[DFT (r2SCAN)] LaNi3Pt2 (Cmmm, no. 65): volume = 15.8 Å³/atom
[DFT (r2SCAN)] LiTi2SbO6 (R3, no. 146): volume = 11.5 Å³/atom
[r²SCAN+rVV10] RbRu3O6 (P-1, no. 2): volume = 14.9 Å³/atom
[r²SCAN+rVV10] LaNi2Al3 (P6/mmm, no. 191): volume = 16.7 Å³/atom; vs experimental value: LaNi2Al3 (Cmcm): volume = 17.06 Å³/atom (diffraction)
[DFT-PBE] Ta3Re2C3 (I4/mmm, no. 139): volume = 12.2 Å³/atom
[r²SCAN+rVV10] RbCdSb (P-6m2, no. 187): volume = 36.8 Å³/atom
[DFT (r2SCAN)] Nb3PdB6 (Amm2): volume = 9.9 Å³/atom
[r²SCAN+rVV10] Tl2Se3Cl2 (P2, no. 3): volume = 28.2 Å³/atom
[r²SCAN+rVV10] Se6I2 (C2, no. 5): volume = 32.0 Å³/atom
[PET-OMAD-S (machine-learned potential)] CaCdC2O6 (R-3, no. 148): volume = 11.8 Å³/atom
[DFT (r2SCAN)] LiMnC (F-43m, no. 216): volume = 9.8 Å³/atom
[DFT (LDA)] In2AlN3 (Imm2, no. 44): volume = 13.4 Å³/atom